In the lab, MgF2 (P42/mnm) shows a shear modulus of 54.7 GPa, a Young's modulus of 137 GPa, a Poisson's ratio of 0.27, a C11 of 138 GPa (single crystal), a C12 of 88 GPa (single crystal) and a C13 of 62 GPa (single crystal). We ran revPBE on tetragonal magnesium difluoride and found that its shear modulus of a randomly oriented polycrystal is 46.9 GPa, its polycrystalline elastic modulus E is 118 GPa, its Poisson coefficient ν in the isotropic approximation is 0.260, its C$_{11}$ is 115 GPa, its C$_{12}$ is 67.0 GPa and its C$_{13}$ is 51.3 GPa.
We ran optB88-vdW on K2Ca(CO3)2 (space group R-3m) and found that its shear modulus of a randomly oriented polycrystal is 23.2 GPa, its polycrystalline elastic modulus E is 61.0 GPa, its Poisson coefficient ν in the isotropic approximation is 0.313, its C$_{11}$ is 130 GPa, its C$_{12}$ is 43.7 GPa and its C$_{13}$ is 33.6 GPa.
We ran optB86b-vdW on eta-TiNi$_{3}$ (space group P6$_{3}$/mmc) and found that its shear modulus of a randomly oriented polycrystal is 103 GPa, its polycrystalline elastic modulus E is 265 GPa, its Poisson coefficient ν in the isotropic approximation is 0.285, its C$_{11}$ is 354 GPa, its C$_{12}$ is 140 GPa and its C$_{13}$ is 119 GPa.
Measurements on Bi2Se3 (rhombohedral, R-3m) find a Young's modulus of 58.6 GPa (298 K, 360 nm polycrystalline (001)-oriented film on sapphire, nanoindentation). When rhombohedral Bi2Se3 (space group R-3m) is calculated with r²SCAN0, the shear modulus of a randomly oriented polycrystal is 14.9 GPa, the polycrystalline elastic modulus E is 37.6 GPa, the Poisson coefficient ν in the isotropic approximation is 0.260, the C$_{11}$ is 82.4 GPa, the C$_{12}$ is 23.6 GPa and the C$_{13}$ is 12.2 GPa.
In experiments on BeO (P63mc), the shear modulus is 162 GPa, the Young's modulus is 350 GPa (ceramic, 99.5% pure), the Poisson's ratio is 0.201 (isotropic average of measured elastic constants), the C11 is 461 GPa (bromellite), the C12 is 126.5 GPa (single crystal, 300 K) and the C13 is 88.48 GPa (single crystal, 300 K). When α-beryllium monoxide is calculated with AM05, the shear modulus of a randomly oriented polycrystal is 154 GPa, the polycrystalline elastic modulus E is 372 GPa, the Poisson coefficient ν in the isotropic approximation is 0.209, the C$_{11}$ is 431 GPa, the C$_{12}$ is 120 GPa and the C$_{13}$ is 86.9 GPa.
We ran r²SCAN on Bi$_{2}$Ge$_{3}$O$_{9}$ (space group P6$_{3}$/m) and found that its shear modulus of a randomly oriented polycrystal is 34.5 GPa, its polycrystalline elastic modulus E is 83.6 GPa, its Poisson coefficient ν in the isotropic approximation is 0.211, its C$_{11}$ is 108 GPa, its C$_{12}$ is 14.5 GPa and its C$_{13}$ is 29.1 GPa.
We ran vdW-DF-cx on szomolnokite (FeSO4·H2O) (space group C2/c) and found that its shear modulus of a randomly oriented polycrystal is 25.5 GPa, its polycrystalline elastic modulus E is 65.7 GPa, its Poisson coefficient ν in the isotropic approximation is 0.286, its C$_{11}$ is 130 GPa, its C$_{12}$ is 57.8 GPa and its C$_{13}$ is 33.1 GPa.
Experiment gives C (Fd-3m) a shear modulus of 540 GPa (diamond, 298 K, polycrystalline average), a Young's modulus of 1141 GPa (diamond, indenter tip), a Poisson's ratio of 0.069 (isotropic average of measured elastic constants), a C11 of 1079 GPa (diamond, single crystal, 298 K) and a C12 of 125 GPa (cubic, single crystal). We ran rev-vdW-DF2 on C (space group Fd-3m) and found that its shear modulus of a randomly oriented polycrystal is 520 GPa, its polycrystalline elastic modulus E is 1117 GPa, its Poisson coefficient ν in the isotropic approximation is 0.0748, its C$_{11}$ is 1054 GPa, its C$_{12}$ is 130 GPa and its C$_{13}$ is 130 GPa.
As measured, ZrCoSb (F-43m) has a Young's modulus of 201 GPa. We ran r²SCAN+D4 on half-Heusler ZrCoSb and found that its shear modulus of a randomly oriented polycrystal is 87.8 GPa, its polycrystalline elastic modulus E is 220 GPa, its Poisson coefficient ν in the isotropic approximation is 0.253, its C$_{11}$ is 299 GPa, its C$_{12}$ is 73.8 GPa and its C$_{13}$ is 73.8 GPa.
We ran revPBE on Cr$_{2}$GaC (chromium gallium carbide) (space group P6$_{3}$/mmc) and found that its shear modulus of a randomly oriented polycrystal is 108 GPa, its polycrystalline elastic modulus E is 263 GPa, its Poisson coefficient ν in the isotropic approximation is 0.213, its C$_{11}$ is 289 GPa, its C$_{12}$ is 67.9 GPa and its C$_{13}$ is 92.7 GPa.
Measurements on Ti2O3 (R-3c) find a shear modulus of 93.92 GPa (α-Al2O3 type, 300 K, Hill average of single-crystal constants, ultrasonic pulse) and a Poisson's ratio of 0.302 (α-Al2O3 type, 296 K, Hill average of single-crystal constants, ultrasonic pulse). When tistarite (dititanium trioxide) is calculated with revPBE+D3, the shear modulus of a randomly oriented polycrystal is 88.0 GPa, the polycrystalline elastic modulus E is 233 GPa, the Poisson coefficient ν in the isotropic approximation is 0.326, the C$_{11}$ is 342 GPa, the C$_{12}$ is 167 GPa and the C$_{13}$ is 170 GPa.
In the lab, MgB2 (P6/mmm) shows a shear modulus of 115.6 GPa (polycrystal, 295 K, resonant ultrasound spectroscopy), a Young's modulus of 273.5 GPa (ceramic, resonant ultrasound spectroscopy) and a Poisson's ratio of 0.183 (ceramic, resonant ultrasound spectroscopy). When AlB2-type magnesium diboride is calculated with rVV10, the shear modulus of a randomly oriented polycrystal is 116 GPa, the polycrystalline elastic modulus E is 275 GPa, the Poisson coefficient ν in the isotropic approximation is 0.188, the C$_{11}$ is 422 GPa, the C$_{12}$ is 57.1 GPa and the C$_{13}$ is 33.9 GPa.
When chalcopyrite copper aluminium disulphide is calculated with revPBE+D3, the shear modulus of a randomly oriented polycrystal is 33.6 GPa, the polycrystalline elastic modulus E is 89.9 GPa, the Poisson coefficient ν in the isotropic approximation is 0.337, the C$_{11}$ is 118 GPa, the C$_{12}$ is 76.5 GPa and the C$_{13}$ is 79.8 GPa.
In experiments on Y (P63/mmc), the shear modulus is 25.5 GPa (α), the Young's modulus is 64.8 GPa (hcp), the Poisson's ratio is 0.243 (α), the C11 is 77.9 GPa, the C12 is 28.5 GPa (single crystal, 300 K) and the C13 is 21 GPa (hcp, single crystal, 300 K). We ran r²SCANh on hexagonal close-packed yttrium and found that its shear modulus of a randomly oriented polycrystal is 31.6 GPa, its polycrystalline elastic modulus E is 76.1 GPa, its Poisson coefficient ν in the isotropic approximation is 0.205, its C$_{11}$ is 87.4 GPa, its C$_{12}$ is 28.8 GPa and its C$_{13}$ is 14.7 GPa.
In the lab, Tc (P63/mmc) shows a shear modulus of 122 GPa (hcp, polycrystal, 298 K), a Young's modulus of 322 GPa (hcp, polycrystal, 298 K) and a Poisson's ratio of 0.309 (hcp, polycrystal, 298 K). We ran GGA-PBEsol on hcp technetium and found that its shear modulus of a randomly oriented polycrystal is 149 GPa, its polycrystalline elastic modulus E is 388 GPa, its Poisson coefficient ν in the isotropic approximation is 0.302, its C$_{11}$ is 531 GPa, its C$_{12}$ is 250 GPa and its C$_{13}$ is 197 GPa.
In the lab, FeO (Fm-3m) shows a shear modulus of 46.8 GPa (cubic, single crystal, isotropic average, zero-pressure intercept of linear fit below 4.7 GPa, GHz ultrasonic interferometry), a C11 of 217 GPa (cubic, single crystal, zero-pressure intercept of linear fit below 4.7 GPa, GHz ultrasonic interferometry) and a C12 of 121 GPa (wüstite, single crystal). We ran DFT-LDA on FeO (iron monoxide) (space group Fm$\bar{3}$m) and found that its shear modulus of a randomly oriented polycrystal is 79.7 GPa, its polycrystalline elastic modulus E is 213 GPa, its Poisson coefficient ν in the isotropic approximation is 0.337, its C$_{11}$ is 291 GPa, its C$_{12}$ is 121 GPa and its C$_{13}$ is 197 GPa.
In experiments on InSb (F-43m), the shear modulus is 22.1 GPa (isotropic average of measured elastic constants), the Young's modulus is 61.9 GPa (zincblende, isotropic polycrystal average), the Poisson's ratio is 0.298 (isotropic average of measured elastic constants), the C11 is 66.7 GPa (cubic, single crystal) and the C12 is 36.7 GPa (single crystal, 298 K, adiabatic). We ran r²SCANh on zinc-blende InSb (space group F-43m) and found that its shear modulus of a randomly oriented polycrystal is 23.9 GPa, its polycrystalline elastic modulus E is 61.1 GPa, its Poisson coefficient ν in the isotropic approximation is 0.276, its C$_{11}$ is 66.9 GPa, its C$_{12}$ is 34.8 GPa and its C$_{13}$ is 34.8 GPa.
Experimentally, Cu (Fm-3m) has a shear modulus of 48.3 GPa (fcc), a Young's modulus of 124 GPa (fcc), a Poisson's ratio of 0.36 (298 K), a C11 of 168.4 GPa (single crystal, 300 K) and a C12 of 121.4 GPa (fcc). When Cu (space group Fm-3m) is calculated with RPBE, the shear modulus of a randomly oriented polycrystal is 47.1 GPa, the polycrystalline elastic modulus E is 125 GPa, the Poisson coefficient ν in the isotropic approximation is 0.332, the C$_{11}$ is 158 GPa, the C$_{12}$ is 108 GPa and the C$_{13}$ is 108 GPa.